Computed values

At the DFT (PBEsol) level, HfAl3B8 (P6/mmm) shows a directionally averaged linear coefficient of thermal expansion (CTE) at room temperature of 8.739 ppm/K, an average Grüneisen parameter at room temperature of 1.768, a Cp at room temperature of 197.2 J/(mol K) and an entropy S at T = 298.15 K of 158.2 J/(mol K).
According to DFT (PBEsol), CsCl-type CoGa has a directionally averaged linear coefficient of thermal expansion (CTE) at room temperature of 11.74 ppm/K, an average Grüneisen parameter at room temperature of 2.089, a Cp at room temperature of 48.06 J/(mol K) and an entropy S at T = 298.15 K of 58.18 J/(mol K).
At the DFT (PBE) level, KH (potassium hydride) (Fm-3m) (remark: doubtful) shows a directionally averaged linear coefficient of thermal expansion (CTE) at room temperature of 39.90 ppm/K, an average Grüneisen parameter at room temperature of 1.202, a Cp at room temperature of 40.00 J/(mol K) and an entropy S at T = 298.15 K of 51.62 J/(mol K). Measurements on it find a linear thermal expansion coefficient of 39 10⁻⁶/K (293 to 673 K) and a heat capacity of 37.91 J/(mol K) (B1, 298 K).
At the PET-OMAD-S (machine-learned potential) level, Al (aluminium) (Fm-3m) (external pressure of 12 GPa) shows a directionally averaged linear coefficient of thermal expansion (CTE) at room temperature of 11.59 ppm/K, an average Grüneisen parameter at room temperature of 1.727, a Cp at room temperature of 22.04 J/(mol K) and an entropy S at T = 298.15 K of 21.57 J/(mol K). In the lab, Al (Fm-3m) at ambient pressure shows a Grüneisen parameter of 2.17 (298 K, from thermal expansion data), a heat capacity of 24.4 J/(mol K) (298.15 K, evaluated compilation) and a standard entropy of 28.3 J/(mol K) (298.15 K). In the lab, Al (fcc, Fm-3m) at ambient pressure shows a linear thermal expansion coefficient of 24 10⁻⁶/K.
According to PET-OMAD-S (machine-learned potential), Ba1 Sr1 (Pm-3m) has a directionally averaged linear coefficient of thermal expansion (CTE) at room temperature of -9.455 ppm/K, an average Grüneisen parameter at room temperature of -0.379, a Cp at room temperature of 49.66 J/(mol K) and an entropy S at T = 298.15 K of 117.56 J/(mol K).
At the DFT (PBEsol) level, rock-salt CsH (Fm-3m) (remark: doubtful) shows a directionally averaged linear coefficient of thermal expansion (CTE) at room temperature of 35.08 ppm/K, an average Grüneisen parameter at room temperature of 0.996, a Cp at room temperature of 41.30 J/(mol K) and an entropy S at T = 298.15 K of 72.12 J/(mol K). Experiment gives it a heat capacity of 40.6 J/(mol K) (298 K).
According to DFT (PBEsol), B6 Mg2 Y1 (R-3m) has a directionally averaged linear coefficient of thermal expansion (CTE) at room temperature of 7.417 ppm/K, an average Grüneisen parameter at room temperature of 1.284, a Cp at room temperature of 153.54 J/(mol K) and an entropy S at T = 298.15 K of 117.27 J/(mol K).
According to PET-OMAD-S (machine-learned potential), As4 Cd1 Li4 Zn3 (P-43m) has a directionally averaged linear coefficient of thermal expansion (CTE) at room temperature of 16.07 ppm/K, an average Grüneisen parameter at room temperature of 1.266, a Cp at room temperature of 279.5 J/(mol K) and an entropy S at T = 298.15 K of 376.7 J/(mol K).
According to PET-OMAD-S (machine-learned potential), zinc-blende magnesium selenide (MgSe) (F-43m) has a directionally averaged linear coefficient of thermal expansion (CTE) at room temperature of 5.959 ppm/K, an average Grüneisen parameter at room temperature of 0.541, a Cp at room temperature of 46.32 J/(mol K) and an entropy S at T = 298.15 K of 69.32 J/(mol K). As measured, MgSe (rock salt, Fm-3m) has a heat capacity of 47.98 J/(mol K) (298 K) and a standard entropy of 62.76 J/(mol K) (298 K).
According to DFT (PBEsol), C4 Nb3 Zr1 (Pm-3m) has a directionally averaged linear coefficient of thermal expansion (CTE) at room temperature of 5.568 ppm/K, an average Grüneisen parameter at room temperature of 1.844, a Cp at room temperature of 149.68 J/(mol K) and an entropy S at T = 298.15 K of 133.68 J/(mol K).
According to PET-OMAD-S (machine-learned potential), zinc-blende ZnSe (F-43m) has a directionally averaged linear coefficient of thermal expansion (CTE) at room temperature of 6.999 ppm/K, an average Grüneisen parameter at room temperature of 0.748, a Cp at room temperature of 47.54 J/(mol K) and an entropy S at T = 298.15 K of 72.46 J/(mol K). Experimentally, ZnSe (F-43m) has a linear thermal expansion coefficient of 7.2 10⁻⁶/K (CVD), a Grüneisen parameter of 0 (zincblende, low-temperature limit, from thermal expansion), a heat capacity of 48 J/(mol K) (polycrystal, 298 K) and a standard entropy of 16.8 cal/(mol K) (298 K).
According to DFT (PBEsol), bcc vanadium metal (V) (external pressure of 3 GPa) has a directionally averaged linear coefficient of thermal expansion (CTE) at room temperature of 7.480 ppm/K, an average Grüneisen parameter at room temperature of 1.493, a Cp at room temperature of 24.45 J/(mol K) and an entropy S at T = 298.15 K of 29.44 J/(mol K). Experimentally, V (Im-3m) at ambient pressure has a Grüneisen parameter of 1.324 (derived from tabulated expansion, bulk modulus, density and specific heat) and a standard entropy of 28.9 J/(mol K) (298.15 K, evaluated compilation). Experimentally, V (bcc, Im-3m) at ambient pressure has a linear thermal expansion coefficient of 8.3 10⁻⁶/K (273 to 373 K) and a heat capacity of 25 J/(mol K) (298 K).